Calculated properties

We ran r²SCAN+rVV10 on MnO(OH) (Pmn21) and found that its largest site-resolved magnetic moment is 3.21 μB, its magnetization is 0.00 T and its energetic preference for ferromagnetism over the lowest-lying alternative ordering is -66 meV per magnetic atom. We ran r2SCAN on GaRhMn6 (P4/mmm) and found that its largest site-resolved magnetic moment is 3.80 μB, its magnetization is 0.03 T, its modulus of the electron spin polarization P(E_F) is 39 % and its energetic preference for ferromagnetism over the lowest-lying alternative ordering is -188 meV per magnetic atom. We ran r2SCAN on Cr2TeS2 (P-1) (remark: the magnetic order is undecided) and found that its largest site-resolved magnetic moment is 3.00 μB, its magnetization is 0.69 T, its modulus of the electron spin polarization P(E_F) is 68 % and its energetic preference for ferromagnetism over the lowest-lying alternative ordering is 0.0 meV per magnetic atom. We ran r2SCAN on V3BaSb5 (Cmmm) and found that its largest site-resolved magnetic moment is 1.64 μB, its magnetization is 0.08 T, its modulus of the electron spin polarization P(E_F) is 43 % and its energetic preference for ferromagnetism over the lowest-lying alternative ordering is -78 meV per magnetic atom. We ran r2SCAN on Au5Mn2 (C2/m) and found that its largest site-resolved magnetic moment is 4.28 μB, its magnetization is 0.00 T, its modulus of the electron spin polarization P(E_F) is 0.0 % and its energetic preference for ferromagnetism over the lowest-lying alternative ordering is -21 meV per magnetic atom. We ran r2SCAN on Zr3Cu2Zn4 (I41/amd) and found that its largest site-resolved magnetic moment is 0.77 μB, its magnetization is 0.28 T, its modulus of the electron spin polarization P(E_F) is 17 % and its energetic preference for ferromagnetism over the lowest-lying alternative ordering is 60 meV per magnetic atom. We ran r2SCAN on GaMnB (Cmmm) and found that its largest site-resolved magnetic moment is 2.42 μB and its modulus of the electron spin polarization P(E_F) is 15 %. We ran r2SCAN on AcCmTl2Po4 (I-4m2) and found that its largest site-resolved magnetic moment is 6.91 μB, its magnetization is 0.00 T and its energetic preference for ferromagnetism over the lowest-lying alternative ordering is -5.6 meV per magnetic atom. We ran HSE06 on Mn5Ni4F18 (P321) and found that its largest site-resolved magnetic moment is 4.26 μB, its magnetization is 0.61 T and its energetic preference for ferromagnetism over the lowest-lying alternative ordering is -27 meV per magnetic atom. We ran r²SCAN+U on CrCa2F6 (Pmma) and found that its largest site-resolved magnetic moment is 2.81 μB, its magnetization is 0.00 T and its energetic preference for ferromagnetism over the lowest-lying alternative ordering is -381 meV per magnetic atom. When CsCuCl3 (cesium copper trichloride) (P-3) is calculated with r²SCAN+rVV10 (remark: the magnetic order is undecided), the largest site-resolved magnetic moment is 0.56 μB, the magnetization is 0.02 T and the energetic preference for ferromagnetism over the lowest-lying alternative ordering is -4 meV per magnetic atom. Experimentally, CsCuCl3 (phase not stated) has an ordered moment of 0.58 μB (for Cu, 4.2 K, neutron diffraction). We ran PBE on AlFeF5 (Immm) and found that its largest site-resolved magnetic moment is 3.32 μB, its magnetization is 0.00 T and its energetic preference for ferromagnetism over the lowest-lying alternative ordering is -2 meV per magnetic atom. We ran PBE on CrMnCs2O4 (I-4) and found that its largest site-resolved magnetic moment is 3.62 μB, its magnetization is 0.23 T and its energetic preference for ferromagnetism over the lowest-lying alternative ordering is 41 meV per magnetic atom. When TiCe3Sb5 (P63/mcm) is calculated with r2SCAN (remark: the magnetic order is undecided), the largest site-resolved magnetic moment is 0.97 μB, the magnetization is 0.14 T, the modulus of the electron spin polarization P(E_F) is 42 % and the energetic preference for ferromagnetism over the lowest-lying alternative ordering is 1 meV per magnetic atom. Experimentally, it has an ordered moment of 2.15 μB (for Ce, the greatest amplitude in two coexisting magnetic phases, at 1.5 K, by neutron diffraction, on a powder). We ran r²SCAN+U on WUKO6 (P4/nmm) and found that its largest site-resolved magnetic moment is 0.86 μB, its magnetization is 0.00 T and its energetic preference for ferromagnetism over the lowest-lying alternative ordering is -1 meV per magnetic atom. When Ni6Co2MgCa3 (Pm) is calculated with r2SCAN, the largest site-resolved magnetic moment is 1.77 μB, the magnetization is 0.31 T, the modulus of the electron spin polarization P(E_F) is 41 % and the energetic preference for ferromagnetism over the lowest-lying alternative ordering is 69 meV per magnetic atom.